Calculated properties

compound & symmetry & system & functional & remark & calculated band gap [eV] & lab value \\
\hline
triclinic C$_{12}$H$_{24}$MgO$_{2}$ & P$\bar{1}$ & - & HSE & - & 4.67 & - \\
orthorhombic Ba$_{3}$NPt & Cmcm & - & r²SCAN & - & 0.00 & - \\
FrH2Cl3 & C2/c & - & r2SCAN+rVV10 & - & 5.83 & - \\
monoclinic CuGa$_{2}$O$_{12}$Se$_{4}$ & P2$_{1}$/c & - & HSE & - & 4.00 & - \\
KNa2RuCl6 & R3 & - & HSE & - & 2.19 & - \\
orthorhombic GeLi$_{4}$O$_{4}$ & Cmcm & - & HSE & - & 6.22 & - \\
orthorhombic IrNb$_{14}$Ti & Cmmm & - & r²SCAN & - & 0.00 & - \\
tetragonal Bi$_{2}$BrO$_{4}$Tm & P4/mmm & - & GW (G0W0@r2SCAN) & 4f levels left out & 2.82 & - \\
monoclinic LiNa$_{3}$Np$_{2}$Se$_{6}$ & C2/m & - & HSE & - & 2.21 & - \\
RbNaAl2Si2 & P4mm & - & HSE & - & 0.00 & - \\
Cs2Te3 & Cmc21 & - & r2SCAN+rVV10 & - & 0.76 & - \\
monoclinic LaO$_{2}$ & C2/m & - & HSE & - & 5.35 & - \\
monoclinic Al$_{2}$SSe$_{2}$ & Cm & on the lattice of Ga2SSe2 & HSEsol & - & 2.18 & - \\
Sr3CaMn3TiO12 & Pma2 & - & r2SCAN+U & - & 0.87 & - \\
rhombohedral As$_{2}$CaSn$_{2}$ & R$\bar{3}$m & - & HSE & - & 0.00 & - \\
monoclinic CaF$_{4}$Na & C2/m & - & HSE & - & 2.59 & - \\
Ta4NbW & C2/m & +0.8% biaxial strain in the (010) plane & r²SCAN & - & 0.00 & - \\
monoclinic F$_{8}$Ge$_{2}$Zr & C2/m & - & revM06 & - & 7.57 & - \\
orthorhombic Al$_{2}$NiPt$_{2}$ZnZr$_{3}$ & Amm2 & - & r²SCAN & - & 0.00 & - \\
monoclinic Co$_{2}$PdTe$_{3}$ & P2$_{1}$/m & - & r2SCAN+rVV10 & - & 0.00 & - \\
RbAlBr4 & Pnma & - & HSE & - & 5.51 & - \\
tetragonal BaO$_{3}$Ti & P4mm & - & HSE & - & 3.31 & band gap 3.55 eV (polycrystal, optical band gap) \\
cubic AlPtV$_{6}$ & Pm$\bar{3}$ & - & r²SCAN & - & 0.00 & - \\
rhombohedral HfO$_{3}$Zn & R$\bar{3}$c & - & HSE & - & 5.25 & - \\
orthorhombic HfPRh & Pnma & +3% biaxial strain in the (001) plane & r²SCAN & - & 0.00 & - \\
CoPt3Fe4 & C2/m & - & HSE & - & 0.00 & - \\
3R-CuInO$_{2}$ & - & - & r2SCAN+rVV10 & - & 0.69 & - \\
monoclinic AsBa$_{3}$N & C2/m & - & HSE & - & 1.58 & - \\
cubic AmO$_{2}$ & Fm$\bar{3}$m & - & HSE & doubtful & 0.00 & - \\
tetragonal CoNbO$_{6}$Ra$_{2}$ & I4/mmm & - & HSE & - & 2.48 & - \\
triclinic Ge$_{2}$MnO$_{5}$ & P$\bar{1}$ & on the lattice of HgGe2O5 & GW (G0W0@HSE06) & - & 4.04 & - \\
InCdGaF6 & P312 & +3.6% biaxial strain in the (0001) plane & PBE0+SOC & - & 4.20 & - \\